Computed values

At the r2SCAN level, tetragonal Au8Ge in I4/mmm shows a ΔE_hull of 76 meV/atom, a cohesive energy of 3.40 eV/atom, a N(E_F) of 0.34 per eV per atom, a band-structure Sommerfeld coefficient γ_band of 7.29 mJ/(mol K²), a crystal density of 17.26 g/cm³ and a formation enthalpy with spin-orbit coupling of 0.078 eV/atom. At the PBEsol+DMFT level, rhombohedral RuPdGe2Si2 in R-3m shows a Sommerfeld coefficient of 6.426 mJ/(mol K²). According to r2SCAN, monoclinic Zr3Cu2Al4 in C2/m has a ΔE_hull of 54 meV/atom, a cohesive energy of 4.84 eV/atom, a N(E_F) of 0.45 per eV per atom, a band-structure Sommerfeld coefficient γ_band of 9.63 mJ/(mol K²) and a crystal density of 5.46 g/cm³. According to r²SCAN+rVV10, monoclinic PtSnF6 in C2/m has an entropy of lattice vibrations at 50 K of 26.4 J/(mol K), an entropy of lattice vibrations at 100 K of 72.8 J/(mol K), an entropy of lattice vibrations at 200 K of 151.2 J/(mol K), an entropy of lattice vibrations at 298 K of 212.0 J/(mol K), an entropy of lattice vibrations at 600 K of 336.8 J/(mol K) and an entropy of lattice vibrations at 1000 K of 435.2 J/(mol K). As measured, ThC (Fm-3m) has a standard entropy of 59 J/(mol K) (298 K). According to PBEsol, harmonic, ThC in P-3m1 has an ω_upper/ω_lower for the first phonon band gap (PBEsol, 1 if none) of 1.05, a PBEsol zero-point energy of 39.7 meV/atom and a phonon entropy at 298 K calculated with the PBEsol functional of 59.8 J/(mol K). At the PBEsol+DMFT level, the (10-10) surface plane of hexagonal PdPtGe in P6_3mc (3.5-Å-thick slab) shows a Sommerfeld coefficient of 2.259 mJ/(mol K²). Measurements on RuB2 (Pmmn) find a Sommerfeld coefficient of 1.65 mJ/(mol K²) (from 0.085 to 3 K, from the heat capacity, on a polycrystal). According to PBEsol+DMFT, ReB2-type ruthenium diboride (RuB2) has a Sommerfeld coefficient of 2.472 mJ/(mol K²). At the PBEsol+DMFT level, hexagonal Zr3Co2Sn3 in P-62m shows a Sommerfeld coefficient of 19.280 mJ/(mol K²). At the r²SCAN+rVV10 level, germanium-selenium-sulfur glass (20 at.% Ge, 71 at.% Se and 9 at.% S) (remark: a learned potential made the glass) shows a vibrational entropy (300 K) of 4.86 k_B per atom and a zero-point vibrational energy of 29.1 meV/atom. When U3Si (I4/mcm) is measured, the standard entropy is 167.4 J/(mol K) (298 K). According to r²SCAN, harmonic, tetragonal triuranium silicide (U3Si) in I4/mmm (element: U) has an upper bound over lower bound of the lowest forbidden phonon frequency range (DFT-r2SCAN, 1 if there is none) of 2.2, a r2SCAN zero-point vibrational energy of 26.1 meV/atom, a harmonic vibrational entropy at 298 K from r2SCAN of 158.4 J/(mol K), a uranium phonon band centre ω_av (r2SCAN) of 92 cm⁻¹, a uranium mean force constant ⟨F⟩ calculated with r2SCAN of 128 N/m and a square root of the one-axis MSD of uranium atoms at 0 K calculated with the r²SCAN functional of 0.0289 Å. At the r²SCAN+rVV10 level, rhombohedral Ge3Te4 in R-3m shows a ΔE_hull of 29 meV/atom, a cohesive energy of 3.20 eV/atom, a N(E_F) of 0.61 per eV per atom, a band-structure Sommerfeld coefficient γ_band of 10.15 mJ/(mol K²), a crystal density of 6.34 g/cm³ and a formation enthalpy with spin-orbit coupling of -0.030 eV/atom. According to r2SCAN, tetragonal CaMg2Au3 in P4/mmm has a ΔE_hull of 23 meV/atom, a cohesive energy of 3.30 eV/atom, a N(E_F) of 0.36 per eV per atom, a band-structure Sommerfeld coefficient γ_band of 5.10 mJ/(mol K²), a crystal density of 9.67 g/cm³ and a formation enthalpy with spin-orbit coupling of -0.678 eV/atom. According to PBEsol+DMFT, orthorhombic MoWIr2Co4 in Amm2 ((1+1) SL) has a Sommerfeld coefficient of 32.240 mJ/(mol K²). According to r²SCAN+rVV10, Al23.2Mg8.4Ti8.4O60 glass (remark: a learned potential made the glass) has a vibrational entropy (300 K) of 1.77 k_B per atom and a zero-point vibrational energy of 84.4 meV/atom. At the PBEsol+DMFT level, monoclinic TiVPtS6 in Cm shows a Sommerfeld coefficient of 36.108 mJ/(mol K²). At the r2SCAN level, solid Pt3In shows a ΔV/V on formation from the elements of -10.3 %, a formation energy relative to the pure elements of -167.6 kJ/mol, a ΔE vs. competing phases of -26.8 kJ/mol, a Young's modulus (Y) of 189 GPa, a bulk modulus B of 219 GPa and an isotropic shear modulus G of 70 GPa.